Crystal  Case  Functional  Volume [Å³/atom]  lab value
rock-salt strontium monoselenide  -2.4% strain applied along the [110] axis  DFT (LDA)  28.5  unstrained SrSe (Fm-3m): volume = 30.23 Å³/atom (diffraction)